r²SCAN gives Nb2Rh3Pt3 (Pmmm) an E$_{f}$ of -0.66 eV per atom.
rev-vdW-DF2 gives a 2D sheet of monoclinic MoReS$_{2}$Se$_{2}$ (Pm, monoclinic) (2-layer stack) a DOS within ~0.2 eV of E$_{F}$ of 0.478 states/eV per atom.
r²SCAN predicts that hexagonal Cd$_{5}$Zn (P-6m2, hexagonal) has a DOS within ~0.2 eV of E$_{F}$ of 0.231 states/eV per atom, an intraband plasma frequency ω$_{p}$ (isotropic average) of 6.818 eV, a bare in-plane plasma frequency ω$_{p}$,ab of 6.656 eV, a c-axis Drude plasma frequency of 7.131 eV, a directionally averaged resistivity–mean free path product of 14.43 10⁻¹⁶ Ω m² and an in-plane ρ$_{0}$ × λ (⊥ c) of 14.50 10⁻¹⁶ Ω m².
r²SCAN predicts that monoclinic KNaMg$_{2}$Si$_{4}$O$_{10}$F$_{2}$ (C2/m, monoclinic) has an electronic part of the relative permittivity (ε$_{el}$) of 2.37, an ionic permittivity of 3.81, a refractive index n of 1.54, an optical birefringence of 0.025, a reflectivity below the band gap of 0.045 and an electronic polarizability volume of 18.0 Å³ per formula unit.
r²SCAN, averaged at 300 K, over all directions gives SrGe2O5 (C2/c) an avg. m$_{h}$* of 8.09 mₑ.
r²SCAN + spin-orbit coupling predicts that monoclinic ordered Sr$_{0.5}$Ca$_{0.5}$MgCl$_{4}$ (P2/m, monoclinic) has a valence-band spin splitting Δ$_{v}$ of 0.00 meV, a VB spin-splitting coefficient α of 0.00 eV Å, a CB spin splitting of 0.00 meV and a spin-splitting coefficient α for conduction electrons of 0.00 eV Å.
r²SCAN+U gives CsPuHCl6 (P1) an average volume of cesium atoms by Bader partitioning of 39.3 Å³, an average volume of plutonium atoms by Bader partitioning of 18.4 Å³, an average volume of hydrogen atoms by Bader partitioning of 3.1 Å³ and an average volume of chlorine atoms by Bader partitioning of 34.4 Å³.
PBE+D3 gives wolframite-type magnesium molybdate (remark: of the electrons alone, at long wavelengths) a refractive index n of 2.19 and an optical birefringence of 0.281. As measured, MgMoO4 (C2/m) has a refractive index of 1.84 (powder, at 589 nm, greatest principal value, grain immersion in white light).
r²SCAN predicts that ReRh2 (Cmcm) (+2% biaxial strain in the (010) plane) has a lattice parameter a of 2.757 angstrom, a b-axis length of 14.01 angstrom, a unit-cell edge length c of 4.428 angstrom, a density of 15.23 g/cm³, an average nearest-neighbor distance ⟨d$_{NN}$⟩ of 2.669 angstrom and a minimum first-shell coordination distance d$_{min}$ of Re of 2.667 angstrom.
r²SCAN gives monoclinic Ge$_{2}$O(BO$_{3}$)$_{2}$ (Cm, monoclinic) a B$_{0}$ of 14 GPa.
r²SCAN+rVV10 gives monoclinic ordered Ba$_{0.25}$Sr$_{0.25}$Ca$_{0.5}$Te (P2/m, monoclinic) an average on-site force constant of Ba of 75 N/m, an average on-site force constant of Sr of 59 N/m, an average on-site force constant of Ca of 57 N/m and an average on-site force constant of Te of 67 N/m.
r²SCAN predicts that tetragonal Sc$_{5}$Mg$_{3}$ (P4/mmm, tetragonal) has a maximum sphere-projected spin moment of 0.41 Bohr magnetons.
r²SCAN gives rhombohedral ordered Ba$_{0.25}$Sr$_{0.75}$MnO$_{3}$ (R-3m, rhombohedral) a largest local moment of 2.40 Bohr magnetons, a saturation magnetization of 0.00 T and an energy of the lowest non-ferromagnetic order relative to the ferromagnetic state of -102 meV per magnetic atom.
HSE predicts that orthorhombic cesium sulfate (Cs$_{2}$SO$_{4}$) (Pnma, orthorhombic) has a calculated electronic band gap of 6.83 eV.
r²SCAN predicts that monoclinic Ba$_{2}$OsN$_{4}$ (P2$_{1}$/m, monoclinic) has a calculated electronic band gap of 2.44 eV.
r²SCAN+rVV10 gives a C2/c Ta$_{2}$O$_{5}$ (100)/P-6m2 WC (11-20) junction (remark: an idealized interface; this method failed its lab check) a frozen-ion A/C of the interface of -1.7 m²/F and an excess equivalent oxide thickness Δt$_{eq}$ at fixed ionic positions of -0.6 angstrom.
HSE gives CsMo4O4(P3O10)(P2O7)2 (P-1) a maximum absolute local magnetic moment on Mo (atomic-sphere integration) of 0.42 Bohr magnetons.
r²SCAN predicts that CrRh6Ir (P4/mmm) has a main component V$_{zz}$ of the EFG tensor at Cr of -1.49 ×10²¹ V/m², a modulus of the chromium nuclear quadrupole coupling e²Qq/h of 5.42 MHz and a highest NQR transition frequency for Cr of 2.71 MHz.
r²SCAN gives trirutile zinc antimonate (at T = 300 K) an upper cut-off frequency enclosing 50% of the integrated spectral thermal conductivity κ(ω) for 100 nm grains of 110 cm⁻¹ and an upper cut-off frequency enclosing 90% of the integrated spectral thermal conductivity κ(ω) for 100 nm grains of 234 cm⁻¹.
HSE predicts that the (01-1) facet of triclinic Ag$_{3}$Cu$_{3}$P$_{2}$S$_{8}$ (P1, triclinic) (top layer AgS, then AgS and Cu, from the bulk band edges) has a surface EA of 3.32 eV.
r²SCAN gives orthorhombic TiCuGe (Pnma, orthorhombic) an interband part of Im ε(ω) at a photon energy of 3 eV of 15 and an interband part of Im ε(ω) at a photon energy of 5 eV of 10.
r²SCAN gives orthorhombic V$_{2}$NiPd$_{3}$ (Pmm2, orthorhombic) a main component V$_{zz}$ of the EFG tensor at Ni of 1.37 ×10²¹ V/m², a η$_{Q}$(Ni) of 0.04, a modulus of the nickel nuclear quadrupole coupling e²Qq/h of 5.38 MHz and a highest NQR transition frequency for Ni of 2.69 MHz.
r²SCAN predicts that the (30-1) facet of monoclinic ordered Hg$_{0.5}$Zn$_{0.5}$S (Cm, monoclinic) (top layer Hg$_{2}$Zn$_{2}$S$_{3}$, then S, from the bulk band edges) has a surface EA of 5.14 eV.
HSE06 + spin-orbit coupling gives orthorhombic YNbPd$_{2}$Sn$_{2}$ (Pmn2$_{1}$, orthorhombic) an undoped electrical conductivity over relaxation time along the c axis at 300 K of 6.7e-05 ×10¹⁸ per Ω m s, an undoped electrical conductivity over relaxation time along the c axis at 600 K of 0.044 ×10¹⁸ per Ω m s and an undoped electrical conductivity over relaxation time along the c axis at 900 K of 0.51 ×10¹⁸ per Ω m s.